At the r2SCAN meta-GGA level, orthorhombic PuRuGaH2 (space group Cmcm) shows a quadrupole coupling size (Ga) of 15.3 MHz, a highest NQR line (Ga) of 7.87 MHz, a field gradient Vzz (H) of 0.59 ×10²¹ V/m², a field gradient's asymmetry (H) of 0.19, a quadrupole coupling size (H) of 0.041 MHz and a highest NQR line (H) of 0.032 MHz. According to r2SCAN, with independent particles, Zr2ZnN (space group P63/mmc) has a film's extinction coefficient k at 365 nm of 2.55 and a film's refractive index n at 365 nm of 2.01. According to r2SCAN+rVV10, monoclinic RaAl2Cl8 (space group P2/c) has an energy above hull of 0.0 meV/atom, a cohesive energy of 3.96 eV/atom, a density of 2.80 g/cm³ and a formation energy with spin-orbit coupling of -2.173 eV/atom. According to HSE06 hybrid DFT, monoclinic Ba2SiS4 (barium thiosilicate) (space group P21/c) has a computed band gap of 4.0 eV. According to r2SCAN meta-GGA, monoclinic Ca3Ge3Si (space group C2/m) has a plasma frequency of 2.29 eV, a rms Fermi velocity of 3.44 ×10⁵ m/s, a resistivity times mean free path of 36.5 ×10⁻¹⁶ Ω m², a lowest plasma frequency of 1.63 eV, a highest plasma frequency of 2.99 eV and a resistivity times mean free path along best axis of 22.9 ×10⁻¹⁶ Ω m². According to r2SCAN meta-GGA, the (1 0 0) tetragonal ScNi4Si2 surface (space group P42/mnm) (no spin) has a surface energy of 2.2 J/m². At the r2SCAN+rVV10 level, C7H14CdN2O11P2 (space group P-1) shows an energy above hull of 146 meV/atom, a cohesive energy of 4.61 eV/atom and a density of 2.37 g/cm³. According to r2SCAN meta-GGA, Y2MgCu2 (space group Immm) has a states at the Fermi level of 0.64 per eV per atom. At the HSE06 hybrid DFT level, Ge substituting for Zr paired with Cl substituting for O in monoclinic zirconia (remark: Cl_O–Ge_Zr(+5) may not be converged; the host may rearrange around Cl_O–Ge_Zr(+5); the host may rearrange around Cl_O(+3)) shows a binding energy (positive if they attract) (Cl_O(+3) + Ge_Zr(+1) + h⁺ → Cl_O–Ge_Zr(+5)) of 1.05 eV. According to HSE06 hybrid DFT, monoclinic GaF2 (space group C2/c) has an electronic permittivity of 2.91, a refractive index of 1.71, a birefringence of 0.060, a reflectance below the gap of 0.068 and an electronic polarisability of 3.72 Å³ per formula unit. According to r2SCAN+rVV10, monoclinic C16H17NO2S (space group P21) has an electron density of states mass of 6.8 m_e, an effective density of conduction states at 300 K of 4.5e+20 per cm³, a distance to the next conduction band of 0.00 eV, a hole mass of 25 m_e, a hole density of states mass of 11 m_e and an effective density of valence states at 300 K of 9.3e+20 per cm³. At the HSE06 hybrid DFT level, cubic Al2Zr2O7 (space group Fd-3m) shows a computed band gap of 1.1 eV. According to r2SCAN meta-GGA, MgAg2In (space group P63/mmc) has a permittivity at 633 nm (ε1) of 4.1 and a permittivity at 633 nm (ε2) of 31. According to r2SCAN+rVV10, rhombohedral Tl3Ce3HfS8 (space group R-3m) has a mean Bader basin volume (Tl) of 31.2 Å³, a mean Bader basin volume (Ce) of 20.6 Å³, a mean Bader basin volume (Hf) of 12.6 Å³ and a mean Bader basin volume (S) of 30.9 Å³. At the r2SCAN meta-GGA level, monoclinic Na2Bi4O7 (space group C2/c) shows an electrons per atom (filled shells, Bi 6s) of 1.6, a band centre from the valence band top (filled shells, Bi 6s) of -8.14 eV, an electrons per atom (filled shells, Bi 6p) of 1.6, a band centre from the valence band top (filled shells, Bi 6p) of -2.78 eV, an electrons per atom (filled shells, O 2p) of 5.0 and a band centre from the valence band top (filled shells, O 2p) of -1.87 eV. At the r2SCAN+rVV10 level, triclinic C21H12Cl2N2O3 (space group P-1) shows a formation energy of -0.1 eV per atom. At the r2SCAN meta-GGA level, CaIrGa3Al (space group Pmma) shows a volume of 18 Å³ per atom. At the r2SCAN+rVV10 level, B2 lead telluride shows a bulk modulus of 46 GPa. Measurements on PbTe (Pm-3m) find a bulk modulus of 38.1 GPa (8-coordinate, high-pressure phase). At the r2SCAN meta-GGA level, tetragonal YZnSbO (space group P4/nmm) (at 600 K) shows a frequency below which heat is carried in 100 nm grains (50%) of 75 cm-1 and a frequency below which heat is carried in 100 nm grains (90%) of 403 cm-1. At the r2SCAN meta-GGA level, cubic CoSnSi (space group F-43m) (on the lattice of CoAlSi) shows a computed band gap of 0.0 eV. At the r2SCAN meta-GGA level, monoclinic Ra2AcNbO6 (space group C2/m) shows a volume of 17 Å³ per atom. According to OFR2, hexagonal Ta4Nb3 (space group P6/mmm) has a density of states within about 0.4 eV of the Fermi level of 0.974 states/eV per atom. According to r2SCAN+rVV10, monoclinic Rb2TcI4Cl2 (space group C2/m) has a field gradient Vzz (Rb) of -1.30 ×10²¹ V/m², a field gradient's asymmetry (Rb) of 0.52, a quadrupole coupling size (Rb) of 4.21 MHz, a highest NQR line (Rb) of 2.19 MHz, a field gradient Vzz (Tc) of -5.26 ×10²¹ V/m² and a field gradient's asymmetry (Tc) of 0.06. According to r2SCAN meta-GGA, monoclinic Ca2Ir2Zn3In (space group Cm) has a mean Bader charge (Ca) of 1.39 e, a mean Bader charge (Ir) of -1.51 e, a mean Bader charge (Zn) of 0.04 e and a mean Bader charge (In) of 0.12 e. At the r2SCAN's bands fitted to HSE06's (with spin-orbit coupling) level, trigonal InGeSe3 (space group P-31m) shows a band gap of the bands used, in HSE06 with spin-orbit coupling of 1.38 eV. At the HSE06 hybrid DFT level, tetragonal BaMgAuSi2 (space group I-4m2) shows a volume of 22 Å³ per atom. At the r2SCAN meta-GGA level, monoclinic Ba2SiS8O28 (space group P21/c) shows a mean Bader charge (Ba) of 1.79 e, a mean Bader charge (Si) of 3.37 e, a mean Bader charge (S) of 4.00 e and a mean Bader charge (O) of -1.39 e. According to r2SCAN0, rhombohedral Pb3ZnSTe3 (space group R3m) has a volume of 36 Å³ per atom. At the r2SCAN meta-GGA level, tetragonal Zr12TiZn3 (space group P4/mmm) shows an interband ε2 (3 eV) of 14 and an interband ε2 (5 eV) of 6.7. At the r2SCAN+SOC level, orthorhombic AgHg2BS4 (space group Pmn21) (remark: The undoped crystal's own electrons and holes change the coefficient by 10 μV/K or more up to 10¹⁸ per cm³ at 900 K, and the second set's often at heavier doping and lower temperature too. Those values hang on the gap, and on giving electrons and holes the same relaxation time. r2SCAN usually makes a gap too narrow. HSE06 gives these bands a gap of 1.63 eV) shows a undoped Seebeck coefficient with scattering by density of states (600 K) of -791 μV/K and a undoped Seebeck coefficient with scattering by density of states (900 K) of -509 μV/K. According to r2SCAN meta-GGA, tetragonal FePd3 (space group I4/mmm) has a magnetisation of 0.85 T and a spin polarisation at Fermi level of -33 %. When FePd3 (Pm-3m) is measured, the saturation moment per atom is 1.1 μB (magnetic induction). According to r2SCAN meta-GGA, trigonal Y2ZrIr3 (space group P-3m1) has a states at the Fermi level of 0.56 per eV per atom.